Computed values

hybrid DFT (HSE06) gives AuIn2PuO8 in C2/m a calculated least direct gap of 2.06 eV.
hybrid DFT (HSE06) gives Sn$_5$S$_2$Br$_6$ in C2/m a calculated least direct gap of 2.06 eV, a calculated band gap with spin-orbit coupling of 1.93 eV and a calculated least direct gap with spin-orbit coupling of 2.01 eV.
GW (G₀W₀@r2SCAN) gives Ca$_5$P$_8$ in C2/m a calculated least direct gap of 2.21 eV, a quasiparticle weight at valence top of 0.75 and a quasiparticle weight at conduction bottom of 0.78.
hybrid DFT (HSE06) predicts that Al$_2$MgTe$_4$ in I$\bar{4}$ has a calculated least direct gap of 2.98 eV, a calculated band gap with spin-orbit coupling of 2.65 eV and a calculated least direct gap with spin-orbit coupling of 2.70 eV.
hybrid DFT (HSE06) gives Ti$_6$O$_{13}$H$_2$ in C2/m a calculated least direct gap of 4.63 eV and a calculated band gap with spin-orbit coupling of 4.61 eV.
HSE06+D3 gives Mo$_2$CCl$_2$ in P$\bar{3}$m1 a calculated least direct gap of 1.54 eV, a calculated band gap with spin-orbit coupling of 1.31 eV, a density of 5.78 g/cm³ and an energy above competing phases of 189 meV/atom.
hybrid DFT (HSE06) gives Pu$_2$CuAcN$_4$ in Cmcm a calculated least direct gap of 0.63 eV.
hybrid DFT (HSE06) gives AlInTe$_3$ in Cc a calculated least direct gap of 1.84 eV, a density of 4.98 g/cm³ and an energy above competing phases of 7 meV/atom.
hybrid DFT (HSE06) predicts that PbLi$_2$NaF$_8$ in P2/m has a calculated least direct gap of 3.63 eV and a calculated band gap with spin-orbit coupling of 3.62 eV.
r2SCAN+rVV10 gives ScSbS$_3$ in P2$_1$/m a calculated least direct gap of 1.63 eV.
DFT (r2SCAN) predicts that Ti$_2$Pb$_2$Rb$_2$O$_7$ in P$\bar{3}$m1 has a calculated least direct gap of 3.90 eV and a calculated band gap with spin-orbit coupling of 3.56 eV.
hybrid DFT (HSE06) predicts that SrB$_2$F$_8$ in C2/m has a calculated least direct gap of 10.76 eV and a calculated band gap with spin-orbit coupling of 10.70 eV.
hybrid DFT (HSE06) predicts that TaO$_5$P in Pnma has a calculated least direct gap of 4.60 eV, a calculated band gap with spin-orbit coupling of 4.55 eV and a calculated least direct gap with spin-orbit coupling of 4.55 eV.
GW (G₀W₀@HSE06) predicts that cubic GeTe in Fm$\bar{3}$m has a calculated least direct gap of 0.37 eV, a quasiparticle weight at valence top of 0.78 and a quasiparticle weight at conduction bottom of 0.78.
hybrid DFT (HSE06) gives Y$_2$OTe$_2$ in Ibam a calculated least direct gap of 1.52 eV, a calculated band gap with spin-orbit coupling of 0.36 eV and a calculated least direct gap with spin-orbit coupling of 1.44 eV.
hybrid DFT (HSE06) gives Ru$_2$SrO$_6$ in P$\bar{3}$1m a calculated least direct gap of 2.48 eV. Experiment gives Ru2SrO6 (P-31m) a band gap of 0.4 eV (single crystal, 10 K, Ru L3 RIXS).
r2SCAN0 predicts that AlBa$_3$O$_5$ in P4/mbm has a calculated least direct gap of 1.82 eV and a density of 5.57 g/cm³.
hybrid DFT (HSE06) predicts that Np$_2$CsF$_8$ in C2/m has a calculated least direct gap of 0.12 eV.
hybrid DFT (HSE06) gives ZnLi$_2$SiSe$_4$ in I$\bar{4}$2m a calculated least direct gap of 3.00 eV.
hybrid DFT (HSE06) gives Tl3U3SnS8 in R-3m a calculated least direct gap of 0.89 eV.
hybrid DFT (HSE06) predicts that TlPt(SO4)2 in C2/m has a calculated least direct gap of 2.90 eV.
hybrid DFT (HSE06) gives Sr$_2$SiS$_4$ in P2$_1$/m a calculated least direct gap of 4.11 eV. Experiment gives Sr2SiS4 (P21/m) an optical gap of 4.35 eV (roughly, the onset of absorption, at an unstated temperature, by diffuse reflectance, on a powder).
HSE06+D3 gives kesterite-type ZnCu$_2$GeSe$_4$ a calculated least direct gap of 1.31 eV. In the lab, ZnCu2GeSe4 (I-4) shows a band gap of 1.38 eV (powder, diffuse reflectance).
hybrid DFT (HSE06) predicts that ZrCa$_2$O$_4$ in Pbam has a calculated least direct gap of 5.47 eV and a calculated band gap with spin-orbit coupling of 5.47 eV.